Crystal & Symmetry & Case & Functional & Heat of formation [eV atom⁻¹] & expt. \\
\hline
Ni₄Mn₂Sr₃P₆ & I4/mmm, tetragonal & - & DFT-r2SCAN & -0.91 & - \\
NaBaPo3 & Cmcm & - & r2SCAN+rVV10 & -0.96 & - \\
BaPbSi2O6 & Cmcm & - & DFT-r2SCAN & -2.82 & - \\
W₅LuB₄ & Pmmm, orthorhombic & non-spin-polarized & DFT-r2SCAN & -0.38 & - \\
ErReSi3 & P63/mmc & - & DFT-r2SCAN & -0.42 & - \\
LiAsH₆ & R-3, rhombohedral & - & DFT-r2SCAN & 0.25 & - \\
NaYAsBr & P4/mmm & - & DFT-r2SCAN & -1.78 & - \\
HfSn2O6 & Pnnm & - & DFT-r2SCAN & -2.50 & - \\
Hg2BrCl & I4mm & - & r2SCAN+rVV10 & -0.61 & - \\
Mn₂LaAs₂ & I4/mmm, tetragonal & - & DFT-r2SCAN & -0.94 & - \\
AgYSe2 & R-3m & - & DFT-r2SCAN & -1.40 & - \\
PbS (lead sulfide) & P4₂/mmc, tetragonal & - & DFT-PBEsol & -0.13 & PbS (Fm-3m): formation enthalpy -100.4 kJ/mol (298 K) \\
BiPd & P6₃/mmc, hexagonal & - & DFT-r2SCAN & -0.30 & - \\
CH₂N₂ & P2₁, monoclinic & - & DFT-r2SCAN & -0.13 & - \\
CdBiO₂I & Cmc2₁, orthorhombic & - & vdW-DF3-opt2 & -1.10 & - \\
Re₂YBC & Cmcm, orthorhombic & - & DFT-r2SCAN & -0.45 & - \\
monoclinic arsenic telluride & - & - & optB86b-vdW & -0.01 & formation enthalpy -9 kcal/mol, or -0.0781 eV/atom (298 K) \\
SnAlNaSe₄ & I-4, tetragonal & non-spin-polarized & r2SCAN+rVV10 & -0.81 & - \\
InAuSe₂ & P-4m2, tetragonal & - & r2SCAN+rVV10 & -0.33 & - \\
HgCuSI & Pna2₁, orthorhombic & - & DFT-HSE06 & -0.36 & - \\
SnGeO₄ & Cmmm, orthorhombic & - & DFT-PBE & -1.42 & - \\
ScGdSb & P4/nmm, tetragonal & - & DFT-PBE & -0.87 & - \\
MnNbF6 & P-1 & - & DFT-r2SCAN & -3.12 & - \\
ZnHgPd₂ & P4/mmm, tetragonal & - & DFT-r2SCAN & -0.42 & - \\
SnCoNb half-Heusler & - & - & PET-OMat-S (machine-learned potential) & -0.31 & - \\
Al₃CuCo & P3m1, trigonal & - & PET-OMat-S (machine-learned potential) & -0.39 & - \\
Ni₃NaO₆ & Cm, monoclinic & - & r2SCAN+U & -1.02 & - \\
Ca2B2O5 & P-1 & - & DFT-r2SCAN & -3.06 & Ca2B2O5 (phase not stated): formation enthalpy -2757 kJ/mol, or -3.175 eV/atom (298 K) \\
TaScMg₂O₆ & P-1, triclinic & - & r2SCAN+rVV10 & -3.29 & - \\
B2 CuY & - & - & DFT-r2SCAN & -0.22 & formation enthalpy -39 kJ/mol, or -0.2 eV/atom \\
BiLi₂SeBr₃ & R3m, rhombohedral & - & r2SCAN+D4 & -1.24 & - \\
HfZnSe₃ & Cmc2₁, orthorhombic & - & HSE06+D3 & -1.13 & - \\